formula & symmetry & system & theory & remark & result & experiment \\
\hline
Y4As3Bi & Cmmm & - & DFT-LDA & - & DOS within ~0.2 eV of EF 0.127 states/eV per atom & - \\
Al₂GaSb₂As & I4mm & - & r²SCAN & - & DOS within ~0.2 eV of EF 0.480 states/eV per atom & - \\
Mg₄GaPb₅ & P4/mmm & - & mBEEF & - & DOS within ~0.2 eV of EF 0.412 states/eV per atom & - \\
Au5Ni & P4/mmm & on the lattice of Pt5Ni & HISS & - & DOS within ~0.2 eV of EF 0.264 states/eV per atom & - \\
Ca₂YGa₆ & - & (101̄0) slab, about 13 Å thick ({11-20} on the underlying hexagonal axes), with Sr for the outermost Ca & HSE & - & DOS within ~0.2 eV of EF 0.399 states/eV per atom & - \\
C11b Cr₂Al & I4/mmm & - & MS2 & - & DOS within ~0.2 eV of EF 0.700 states/eV per atom; average vF 3.340 10⁵ m/s & - \\
TiRu₃Al₂ & - & (010) slab, about 13 Å thick ({110} on the underlying cubic axes), with Ag for the outermost Al & DFT-LDA & - & DOS within ~0.2 eV of EF 0.992 states/eV per atom & - \\
Lu₃RhNi₂ & P4/mmm & on the lattice of Sc3RhNi2 & GGA-PBEsol & - & DOS within ~0.2 eV of EF 0.530 states/eV per atom & - \\
D022 VNi₃ & - & - & r²SCAN & - & DOS within ~0.2 eV of EF 0.617 states/eV per atom; average vF 2.906 10⁵ m/s; isotropically averaged Drude plasma energy 3.896 eV; Drude ħω_p (ab-plane component) 3.883 eV; unscreened plasma frequency along c 3.922 eV; directionally averaged resistivity–mean free path product 12.16 10⁻¹⁶ Ω m² & - \\
2H-elemental silver & - & - & TPSS & - & DOS within ~0.2 eV of EF 0.281 states/eV per atom; average vF 13.55 10⁵ m/s & - \\
Y4SiGeTe2 & Cmmm & - & SCAN & - & DOS within ~0.2 eV of EF 0.216 states/eV per atom & - \\
(112̄0)-oriented MgSc₄AgZn₂ surface & R3̄m & 11.9 Å film & HSE & - & DOS within ~0.2 eV of EF 0.698 states/eV per atom & - \\
Pt₂Se₃Te & P3m1 & - & DFT-LDA & - & DOS within ~0.2 eV of EF 0.316 states/eV per atom & - \\
Ta₂Ni₂Ga & Cmmm & - & HSE & - & DOS within ~0.2 eV of EF 0.455 states/eV per atom & - \\
TiZr₂Rh₄Zn & R3̄m & - & TM & - & DOS within ~0.2 eV of EF 0.923 states/eV per atom & - \\
B₄N₂PAs & P3m1 & +0.75% shear strain between [11-20] and [0001] & r²SCAN & - & DOS within ~0.2 eV of EF 0.041 states/eV per atom; strain-induced change in total energy 0.245 meV per atom; shear stress component 1.136 GPa & - \\
Nb₂S₂SeTe & - & two-dimensional (2D) nanosheet & GGA-PBEsol & - & DOS within ~0.2 eV of EF 0.697 states/eV per atom & - \\
TaAg₃Zn₂ & P4/mmm & - & r²SCAN & - & DOS within ~0.2 eV of EF 0.378 states/eV per atom; isotropically averaged Drude plasma energy 6.742 eV; Drude ħω_p (ab-plane component) 7.384 eV; unscreened plasma frequency along c 5.225 eV; directionally averaged resistivity–mean free path product 9.615 10⁻¹⁶ Ω m²; bulk resistivity × MFP, basal plane 8.039 10⁻¹⁶ Ω m² & - \\
Zr₂CoNi & P2₁/m & at 12 GPa & HISS & - & DOS within ~0.2 eV of EF 0.548 states/eV per atom & - \\
TiSn & P6₃/mmc & - & MS2 & - & DOS within ~0.2 eV of EF 0.527 states/eV per atom; average vF 3.261 10⁵ m/s & - \\
gallium-III & I4/mmm & - & HISS & - & DOS within ~0.2 eV of EF 0.305 states/eV per atom; average vF 20.16 10⁵ m/s & - \\
Ti₃Co₂Au₃ & P6̄2m & +2.25% shear strain between [11-20] and [0001] & DFT-LDA & - & DOS within ~0.2 eV of EF 0.731 states/eV per atom; strain-induced change in total energy 1.258 meV per atom; shear stress component 1.282 GPa & - \\
BaSrNiSbO6 & F-43m & +2% biaxial strain in the (001) plane, other dimensions held & GGA-PBEsol & doubtful: the average over energy may be far from the value at the Fermi level itself, and can even change the other way & DOS within ~0.2 eV of EF 0.253 states/eV per atom & - \\
full-Heusler Co₂FeAl & - & - & GGA-PBEsol & - & DOS within ~0.2 eV of EF 0.280 states/eV per atom; average vF 6.003 10⁵ m/s; spin polarization near EF 54.74 %; highest spin magnetic moment among all atomic sites 2.729 Bohr magnetons & CoFe0.5Al0.5 (Pm-3m): ordered moment = 2.68 μB (film, 10 nm, for Fe, 300 K, XMCD sum rules) \\